Computed values

LaCuAsO [P4/nmm]
functional: r2SCAN meta-GGA
bulk modulus B_0: 84 GPa

Cd4ZnSe2S3 [No. 5]
functional: r2SCAN meta-GGA
formation energy from the elements: -0.80 eV atom⁻¹

Mg2CdZn2S5 [R3m]
functional: DD-RSH-CAM+SOC
calculated energy gap: 3.73 eV

Cr3GaMn2O8 [No. 166]
functional: r2SCAN+U
3d orbital population per Mn atom (occupied states): 5.2
occupied Mn 3d band center relative to the valence band maximum: -2.21 eV
4s orbital population per Ga atom (occupied states): 0.5
occupied Ga 4s band center relative to the valence band maximum: -6.41 eV
4p orbital population per Ga atom (occupied states): 0.7
occupied Ga 4p band center relative to the valence band maximum: -5.01 eV

LiRbF3 [No. 14]
functional: r2SCAN meta-GGA
electric field gradient V_zz at Rb: -3.80 ×10²¹ V/m²
Rb quadrupolar asymmetry parameter η_Q: 0.51
unsigned quadrupole coupling constant (QCC) of Rb: 12.3 MHz
maximum rubidium nuclear quadrupole resonance (NQR) frequency: 6.39 MHz
electric field gradient V_zz at Li: -0.097 ×10²¹ V/m²
Li quadrupolar asymmetry parameter η_Q: 0.70

AlRuNiMn [No. 216]
functional: r2SCAN meta-GGA
⟨V_Bader⟩(Mn): 10.3 Å³
⟨V_Bader⟩(Ni): 14.0 Å³
⟨V_Bader⟩(Ru): 20.6 Å³
⟨V_Bader⟩(Al): 5.8 Å³

RbH2PO3 [P21/c], O vacancy, site 4e at 0.33 0.13 0.76, in equilibrium with the phases into which the crystal would decompose
functional: r2SCAN with HSE06 band edges
remark: further charges may be stable
energy of defect formation with the Fermi level at the gap centre: 0.32 eV

Al6YLa5 [No. 71]
functional: r2SCAN meta-GGA
density of states at the Fermi energy: 0.31 per eV per atom

Cr7Mo [No. 139], +2% biaxial strain in the (001) plane
functional: DFT-LDA
electronic density of states near the Fermi level (within about 0.2 eV): 0.803 states/eV per atom

CrAlGaF6 [No. 5]
functional: r2SCAN+U
spin splitting between the valence band edges: 1.86 eV
opposite-spin CBM relative to the overall CBM: 0.71 eV

GaInFe2Ru2Cr2 [No. 115], 1 + 1 superlattice
functional: optB86b-vdW
electronic density of states near the Fermi level (within about 0.4 eV): 0.996 states/eV per atom
spin polarization P close to the Fermi level: 66.04 %
maximum atom-resolved spin moment: 1.840 Bohr magnetons

ZnAuLaSr [No. 216], 197Au Mössbauer parameters
functional: r2SCAN meta-GGA
quadrupolar splitting for Au: 0.00 mm/s

NiZr2As2 [No. 194]
functional: r2SCAN meta-GGA
Drude plasma energy: 2.3 eV
root mean square electron velocity on the Fermi surface: 0.48 ×10⁶ m/s
sum of the spin-up and spin-down DOS at the Fermi energy: 0.16 per eV per atom
electron–phonon coupling constant λ: 0.18
electron–phonon transport coupling constant λ_tr: 0.19
energy below which phonons contribute 50% of the transport coupling constant λ_tr: 16 meV

NaCl-type PuSb, +0.75% biaxial strain in the (001) plane
functional: HSE06 hybrid DFT
electronic density of states near the Fermi level (within about 0.2 eV): 0.174 states/eV per atom
spin polarization P close to the Fermi level: 55.96 %
maximum atom-resolved spin moment: 4.822 Bohr magnetons
lab value: unstrained PuSb (Fm-3m): ordered moment = 0.75 μB (single crystal, for Pu, neutron diffraction)

Rh3HoC [No. 221], free carriers (electrons)
functional: r2SCAN + spin-orbit coupling
remark: The undoped crystal's own electrons and holes change the coefficient by 10 μV/K or more up to 10²¹ per cm³ at 300 K, up to 10²¹ at 600 K and up to 10²¹ at 900 K, and the second set's often at heavier doping and lower temperature too. Those values hang on the overlap, and on giving electrons and holes the same relaxation time. r2SCAN can close a real gap. In the DFT code and without spin-orbit coupling, HSE06 gives these bands no gap
absolute Seebeck coefficient S(T = 600 K) at doping level N = 1e+18 cm⁻³: -12 μV/K
absolute Seebeck coefficient S(T = 600 K) at doping level N = 1e+19 cm⁻³: -12 μV/K
absolute Seebeck coefficient S(T = 600 K) at doping level N = 1e+20 cm⁻³: -14 μV/K
absolute Seebeck coefficient S(T = 600 K) at doping level N = 1e+21 cm⁻³: -23 μV/K

rhombohedral CaMgC2O6(10-14)/monoclinic MgWO4(110) heterointerface
functional: r2SCAN+rVV10 with HSE06 band edges
valence band offset E_v(CaMgC2O6) − E_v(MgWO4): -0.27 eV
conduction band offset E_c(CaMgC2O6) − E_c(MgWO4): 2.11 eV

cubic YZn(110)/cubic SrS(100) interface, lattice match 2
functional: r2SCAN+rVV10
remark: this method failed a lab check: work of separation
work of separation (WoS): 0.696 J m⁻²

KNI [P21/c]
functional: r2SCAN+rVV10
3p orbital population per K atom (occupied states): 6.0
occupied K 3p band center relative to the valence band maximum: -12.31 eV
2p orbital population per N atom (occupied states): 3.0
occupied N 2p band center relative to the valence band maximum: -6.27 eV
5p orbital population per I atom (occupied states): 5.7
occupied I 5p band center relative to the valence band maximum: -0.44 eV

UIn2NaBr6 [No. 146]
functional: r2SCAN+U
spin splitting between the valence band edges: 1.47 eV
opposite-spin CBM relative to the overall CBM: 0.11 eV

Na3PbCl6 [R-3]
functional: r2SCAN+rVV10
V/N: 26.9 A^3/atom

Cu2NbZrSi4 [No. 99]
functional: r2SCAN meta-GGA
imaginary part of the interband dielectric function at 3 eV: 18
imaginary part of the interband dielectric function at 5 eV: 13

rhombohedral Ba3As2O8(01-12)/cubic ZnSe(110) heterointerface
functional: r2SCAN+rVV10 with HSE06 band edges
valence band offset E_v(Ba3As2O8) − E_v(ZnSe): -2.85 eV
conduction band offset E_c(Ba3As2O8) − E_c(ZnSe): 1.08 eV

Ni4ZrSb [No. 216], +2.4% biaxial strain in the (001) plane
functional: PBEsol+DMFT
largest long-lived d-shell local moment in the paramagnetic state: 0.138 Bohr magnetons
largest unscreened (instantaneous) d-shell local moment: 1.009 Bohr magnetons
quasiparticle mass enhancement factor m*/m_b: 1.591

S in place of Si at the interface of PtSi(001) on Si(001), 0.84×10¹⁴ per cm²
functional: r2SCAN meta-GGA
remark: another sort of site lies lower; an idealized interface; this method failed its lab check
E(Si site, interior of Si) − E(main interface site): 2.09 eV
E(Si site, 7th Si atomic layer) − E(main interface site): 1.90 eV
ΔE (substituting for Si in Si atomic layer 3, relative to the main interface site): 0.57 eV
relative energy (Si site in the 2nd Si atomic layer vs. main interface site): 0.26 eV
ΔE vs. main interface site (Si site, atomic layer 1 of Si): 0.00 eV
E(interstitial at interface) − E(main interface site): -0.51 eV

Cu6Pb [R-3m]
functional: r2SCAN+SOC
V/N: 13.8 A^3/atom

Rh3Li2NaTe6 [No. 148]
functional: MACE-MPA-0+D3(BJ) (machine-learned potential)
softest optical mode frequency at q = 0 (negative if unstable): 61.50 cm-1

Au4MgY2Ca [No. 166]
functional: r2SCAN meta-GGA
V/N: 21.7 A^3/atom

Sn2Al2PtIrY3 [No. 38]
functional: r2SCAN meta-GGA
Fermi-level DOS including spin-orbit effects: 0.40 per eV per atom

Ti3AuZn2 [P4/mmm]
functional: r2SCAN meta-GGA
electric field gradient V_zz at Zn: -4.41 ×10²¹ V/m²
Zn quadrupolar asymmetry parameter η_Q: 0.00
unsigned quadrupole coupling constant (QCC) of Zn: 13.0 MHz
maximum zinc nuclear quadrupole resonance (NQR) frequency: 3.90 MHz

Co4IrTa [No. 216]
functional: DFT-LDA
remark: doubtful
softest optical mode frequency at q = 0 (negative if unstable): 82.91 cm-1

Zn7Ni [No. 225]
functional: r2SCAN meta-GGA
⟨V_Bader⟩(Ni): 13.5 Å³
⟨V_Bader⟩(Zn): 13.2 Å³

Mn2GdRaO5 [No. 123]
functional: HSE06 hybrid DFT
calculated energy gap: 0.00 eV